Simulation summary

With HSE, we obtain for intermetallic Ta₈Co (I4/mmm) (-2% isotropic strain within the (001) plane) a D(E) averaged from about 0.2 eV below to about 0.2 eV above E_F of 0.628 states/eV per atom, a strain-induced change in total energy of 13.35 meV per atom and a direction-averaged in-plane stress σ_ip (positive for tension) of -6.809 GPa.
Calculations on MnSeO₄ (Pmn2₁) with r2SCAN+U yield a magnetic moment per atom of 0.00 Bohr magnetons per atom.
Calculations on amorphous silicon-nitrogen (80 at.% Si and 20 at.% N, 2.373 g/cc) with r2SCAN+rVV10 (remark: a learned potential made the glass) yield a k_min(300 K) in the Cahill-Pohl model of 1.1 W m⁻¹ K⁻¹, a Cahill-Pohl minimum thermal conductivity at high temperature of 1.4 W m⁻¹ K⁻¹, a longitudinal sound velocity of 7.98 km/s and a transverse speed of sound of 4.69 km/s.
With r²SCAN, we obtain for the (0001) face of intermetallic K₂Mg₂Zn₁₅ (R-3m) a surface energy of 0.66 J/m².
Calculations on Ti2CoAl3 (R-3m) (on the lattice of Ti2AgAl3) with LDA yield a D(E) averaged from about 0.2 eV below to about 0.2 eV above E_F of 1.199 states/eV per atom.
Experiment gives SmFeO3 (Pnma) an ordered moment of 3.692 μB (single crystal, for Fe, single-crystal neutron diffraction at 300 K). Calculations on orthoferrite SmFeO3 (Pnma) with B3LYP (remark: 4f moments left out) yield a spin contribution to the Fe magnetic moment of 3.92 μB.
With r²SCAN, we obtain for K₃InSi₂O₇ (P6₃/mmc) an energy above hull (E_hull) of 0.0 meV per atom, a cohesive energy of the solid of 5.13 eV per atom and a D_calc of 3.48 g/cm³.
With LDA, we obtain for the (100) face of intermetallic Ti₂Cu₃Al (Cmmm) (8.3 Å thick film) (remark: doubtful: it includes the strain energy of another functional's geometry) a surface energy of 1.99 J/m².
With r²SCAN, we obtain for intermetallic WNi₉Al₂ (P4/mmm) a bandgap calculated with spin–orbit coupling (SOC) of 0.00 eV.
With r2SCAN + spin-orbit coupling, we obtain for p-type transport in barium strontium oxide (Ba₃Sr₄O₇) (Immm) a thermoelectric power at 300 K and a carrier density of 1e+18 cm⁻³ of 616 uV/K, a thermoelectric power at 300 K and a carrier density of 1e+19 cm⁻³ of 419 uV/K, a thermoelectric power at 300 K and a carrier density of 1e+20 cm⁻³ of 232 uV/K and a thermoelectric power at 300 K and a carrier density of 1e+21 cm⁻³ of 125 uV/K.
With r2SCAN+rVV10, we obtain for barium lanthanum aluminum telluride (Ba₂LaAlTe₅) (Cmc2₁) an E(VB) − E(VB−1) of 0.00 eV.
With HSE06 + spin-orbit coupling, we obtain for holes in AgSnAsTe3 (P21/m) a thermoelectric power at 300 K and a carrier density of 1e+18 cm⁻³ of 525 uV/K, a thermoelectric power at 300 K and a carrier density of 1e+19 cm⁻³ of 331 uV/K, a thermoelectric power at 300 K and a carrier density of 1e+20 cm⁻³ of 162 uV/K and a thermoelectric power at 300 K and a carrier density of 1e+21 cm⁻³ of 23 uV/K.
With r²SCAN, we obtain for FePt2 (Cmcm) an elastic constant C11 of 313 GPa, an elastic constant C13 of 196 GPa, an elastic constant C22 of 311 GPa, an elastic constant C23 of 184 GPa and an elastic constant C33 of 299 GPa.
Calculations on pyrochlore Y₂Hf₂O₇ with r²SCAN yield an Y 4d PDOS per atom integrated over occupied states of 1.1, a barycentre of the filled part of the Y 4d band referenced to the valence band edge E_v of -2.66 eV, a Hf 5d PDOS per atom integrated over occupied states of 1.7, a barycentre of the filled part of the Hf 5d band referenced to the valence band edge E_v of -3.20 eV, an O 2p PDOS per atom integrated over occupied states of 5.0 and a barycentre of the filled part of the O 2p band referenced to the valence band edge E_v of -2.08 eV.
Calculations on an Al self-interstitial (Alᵢ) in sillimanite (Al₂SiO₅) (Pnma) with r2SCAN with HSE06 band edges (remark: further charges may be stable) yield a zero-phonon transition energy for hole capture by the q = +2 defect of 4.51 eV, a Franck–Condon shift for hole capture at charge +2 of 2.02 eV, an avg. phonon energy (h⁺ capture at q = +2) of 68 meV, a lower bound on the electron–phonon coupling strength (Huang–Rhys S) for hole capture at defect charge +2 of 29.9, a classical barrier for nonradiative hole capture in charge state +2 of 0.77 eV and a free-to-bound emission peak (radiative hole capture, initial q = +2) of 2.49 eV.
Calculations on substitutional Zr on the Si site next to substitutional Zr on the Si site (Zr_Si–Zr_Si) in α-quartz SiO₂ (P3₂21) with r²SCAN yield a binding energy of the complex (positive means attraction) for (Zr_Si–Zr_Si)⁰ from Zr_Si⁰ + Zr_Si⁰ of -0.22 eV and a binding energy of the complex (positive means attraction) for (Zr_Si–Zr_Si)⁻¹ from Zr_Si⁻¹ + Zr_Si⁰ of 0.32 eV.
With r²SCAN, we obtain for zirconium vanadium boride (ZrV₃B₄) (Pmm2) a R(450 nm) of 50 %, a R(550 nm) of 49 %, a R(633 nm) of 52 % and a R(650 nm) of 52 %.
Calculations on intermetallic Ni₄GaAl (C2/m) with r²SCAN yield a ratio of absorption cross-section to particle volume for a small sphere suspended in water at wavelengths of 400 to 700 nm of 24 μm²/μm³ and a ratio of absorption cross-section to particle volume for a small sphere suspended in water at wavelengths of 700 to 1350 nm of 5.7 μm²/μm³.
Calculations on substitutional B on the Ga site (B_Ga) in monoclinic Ga₂O₃ (4i site at (0.09, 0, 0.29), under the growth conditions most favorable for the defect) with r2SCAN with HSE06 band edges yield a formation energy at the VBM for charge state +2 of -0.01 eV, a formation energy at the VBM for charge state +1 of -0.08 eV and a formation energy at the VBM for charge state 0 of 1.03 eV.
Calculations on intermetallic LaPd₄Au (F-43m) with r²SCAN yield a La 5d projected DOS at the Fermi level (states/eV per La atom) of 0.36, a La 4f projected DOS at the Fermi level (states/eV per La atom) of 0.036, a Pd 4d projected DOS at the Fermi level (states/eV per Pd atom) of 0.54 and an Au 5d projected DOS at the Fermi level (states/eV per Au atom) of 0.066.
With r²SCAN, we obtain for MnVO₃-II a D_calc of 5.21 g/cm³, a formation energy ΔE_cp relative to the most competing phases of 53 meV per atom and a cohesive energy of the solid of 5.64 eV per atom.
With HSE, we obtain for substitutional Ru on the Si site (Ru_Si) in a-Si–N–O (40 at.% Si, 40 at.% N and 20 at.% O) (avg. over sites) (remark: this method missed its lab check in oxides; a learned potential made the glass; only 1 of 6 sites gave a value) a +1 → +2 charge transition level above the valence band top, atoms fixed in the relaxed structure of charge state +1 of -1.13 eV and an E_C − E_t, vertical transition +1 → +2 of 5.75 eV.
With r²SCAN, we obtain for ytterbium iron germanide (YbFe₆Ge₆) (P6/mmm) an imaginary part of the interband dielectric function at 3 eV of 17 and an imaginary part of the interband dielectric function at 5 eV of 12.
Calculations on intermetallic Nb₂VW (P4/mmm) with r²SCAN yield a min. optical phonon freq. at Γ (imag. as negative) of 123.6 1/cm.